MgZn4Te5 [P3m1] / r2SCAN+rVV10 shifted to the HSE06 gap / calculated absorption onset energy minus bandgap: 0.14 eV / direct absorption onset at α = 10 μm⁻¹: 3.37 eV / absorption coefficient at 589 nm from direct transitions: 0.00 per μm / ideal solar cell efficiency for a 0.5 μm thick absorber with direct absorption only: 13.7 %
CdPbYb2 [Fm-3m] / r2SCAN / intraband plasma frequency: 3.21 eV / rms electron group velocity at EF: 4.59 ×10⁵ m/s / electrical resistivity times electron MFP: 25.5 ×10⁻¹⁶ Ω m²
Al3RuSc4 [Im-3m] / anisotropic Eliashberg theory in PBEsol / superconducting critical temperature Tc (anisotropic Migdal–Eliashberg): 12.5 K
AcHf2N3 [P63/mmc] / r2SCAN / ΔHf: -1.66 eV/atom
BNiPd2 [Pmma] / r2SCAN / electron occupation of the 3d subshell per nickel atom: 8.8 / DOS-weighted average of E − EF over occupied Ni 3d states: -2.17 eV / electron occupation of the 4d subshell per palladium atom: 9.2 / DOS-weighted average of E − EF over occupied Pd 4d states: -2.95 eV / electron occupation of the 2p subshell per boron atom: 2.5 / DOS-weighted average of E − EF over occupied B 2p states: -4.87 eV
BiSiTe3 [R-3], tellurium vacancy (V_Te) / r2SCAN+rVV10 with HSE06 band edges (remark: further charges may be stable) / (2+/0) transition level above the valence band: 0.08 eV / (2+/0) transition level below the conduction band: 1.16 eV / (0/2−) transition level above the valence band: 0.73 eV / (0/2−) transition level below the conduction band: 0.51 eV
AuBa2PaTe5 [Cmc21] / r2SCAN+rVV10 / mean atomic volume: 34.6 Å3/atom
Ga3Zn [Pm-3m] / r2SCAN / Vzz at the Zn nucleus: 0.00 ×10²¹ V/m² / Vzz at the Ga nucleus: 0.26 ×10²¹ V/m² / asymmetry parameter η of the Ga EFG tensor: 0.00 / Ga quadrupolar coupling magnitude: 1.08 MHz / highest-frequency Ga NQR line: 0.540 MHz
Al3Ca2Ni2 [C2/m] / r2SCAN / 11 component of the elastic stiffness tensor in Voigt notation: 102 GPa / 12 component of the elastic stiffness tensor in Voigt notation: 37.2 GPa / 13 component of the elastic stiffness tensor in Voigt notation: 28.2 GPa / 22 component of the elastic stiffness tensor in Voigt notation: 147 GPa / 23 component of the elastic stiffness tensor in Voigt notation: 62.4 GPa / 33 component of the elastic stiffness tensor in Voigt notation: 156 GPa
Al0.933Mn0.067As [F-43m], random alloy / r2SCAN / average sphere-integrated spin moment magnitude per Mn atom: 3.91 μB
BaHfNiS3 [P21/m] / r2SCAN / net spin moment μS from a spin-orbit calculation: 0.11 μB per formula unit
HgK2O10Si4 [P-1] / r2SCAN / average Bader charge of K: 0.88 e / average Bader charge of Hg: 1.14 e / average Bader charge of Si: 3.33 e / average Bader charge of O: -1.62 e
In4O12Sn3 [P-1] / r2SCAN / hull distance: 39 meV/atom / energy of cohesion: 4.63 eV/atom / crystallographic density Dx: 7.23 g/cc / ΔHf (incl. SOC): -1.815 eV/atom; vs experiment: In4O12Sn3 (rhombohedral, R-3): density = 7.303 g/cm³ (calculated from X-ray cell)
AuMgSi2Sr [I-4m2] / r2SCAN / 11 component of the elastic stiffness tensor in Voigt notation: 135 GPa / 12 component of the elastic stiffness tensor in Voigt notation: 36.0 GPa / 13 component of the elastic stiffness tensor in Voigt notation: 44.4 GPa / 33 component of the elastic stiffness tensor in Voigt notation: 153 GPa / 44 component of the elastic stiffness tensor in Voigt notation: 61.7 GPa / 66 component of the elastic stiffness tensor in Voigt notation: 40.6 GPa
Se2TeZn3 [Cc], p-type carriers / HSE06+SOC / Seebeck coefficient at 300 K and a carrier concentration of 1e+18 cm⁻³: 448 uV/K / Seebeck coefficient at 300 K and a carrier concentration of 1e+19 cm⁻³: 262 uV/K / Seebeck coefficient at 300 K and a carrier concentration of 1e+20 cm⁻³: 121 uV/K / Seebeck coefficient at 300 K and a carrier concentration of 1e+21 cm⁻³: 40 uV/K
ilmenite-type silver bismuthate, n-type conduction / r2SCAN+SOC (remark: The undoped crystal's own electrons and holes change the coefficient by 10 μV/K or more up to 10²⁰ per cm³ at 300 K, up to 10²⁰ at 600 K and up to 10²⁰ at 900 K, and the second set's often at heavier doping and lower temperature too. Those values hang on the overlap, and on giving electrons and holes the same relaxation time. r2SCAN can close a real gap. HSE06 gives these bands no gap) / Seebeck coefficient at 300 K and a carrier concentration of 1e+18 cm⁻³: -20 uV/K / Seebeck coefficient at 300 K and a carrier concentration of 1e+19 cm⁻³: -21 uV/K / Seebeck coefficient at 300 K and a carrier concentration of 1e+20 cm⁻³: -30 uV/K / Seebeck coefficient at 300 K and a carrier concentration of 1e+21 cm⁻³: -13 uV/K
GaPd6SnSr2 [C2/m] / r2SCAN / imaginary part of the interband dielectric function at 3 eV: 9.6 / imaginary part of the interband dielectric function at 5 eV: 3.9
Br6Na2SnTl [R3] / r2SCAN+rVV10 / in-plane (ab) hole effective mass: 2.8 m_e / hole effective mass along the c axis: 4.5 m_e
ZnO2 [Pa-3] / DSH / calculated energy band gap: 5.92 eV; vs experiment: ZnO2 (Pa-3): band gap = 4.6 eV (nanostructure, optical absorption)
AlPSeZn [R3m], phosphorus vacancy (V_P) / r2SCAN with HSE06 band edges (remark: further charges may be stable) / (3+/+) transition level above the valence band: 0.67 eV / (3+/+) transition level below the conduction band: 2.24 eV / (+/0) donor level above the valence band: 1.48 eV / (+/0) donor level below the conduction band: 1.43 eV / (0/−) acceptor level above the valence band: 1.67 eV / (0/−) acceptor level below the conduction band: 1.24 eV
Ag5MgS4 [Immm] / r2SCAN / average Bader charge of Ag: 0.42 e / average Bader charge of Mg: 1.70 e / average Bader charge of S: -0.95 e
wurtzite-kesterite copper zinc silicon sulfide, p-type carriers / HSE06+SOC / Seebeck coefficient at 300 K and a carrier concentration of 1e+18 cm⁻³: 594 uV/K / Seebeck coefficient at 300 K and a carrier concentration of 1e+19 cm⁻³: 398 uV/K / Seebeck coefficient at 300 K and a carrier concentration of 1e+20 cm⁻³: 213 uV/K / Seebeck coefficient at 300 K and a carrier concentration of 1e+21 cm⁻³: 76 uV/K
SrIr6SiSb3 [P-6m2] / r2SCAN / Vzz at the Sr nucleus: -1.79 ×10²¹ V/m² / asymmetry parameter η of the Sr EFG tensor: 0.00 / Sr quadrupolar coupling magnitude: 13.2 MHz / highest-frequency Sr NQR line: 2.20 MHz / Vzz at the Si nucleus: 0.63 ×10²¹ V/m² / asymmetry parameter η of the Si EFG tensor: 0.00
silver(I) selenide (Ag2Se) [Pnma] / r2SCAN / Vzz at the Se nucleus: 9.40 ×10²¹ V/m² / asymmetry parameter η of the Se EFG tensor: 0.70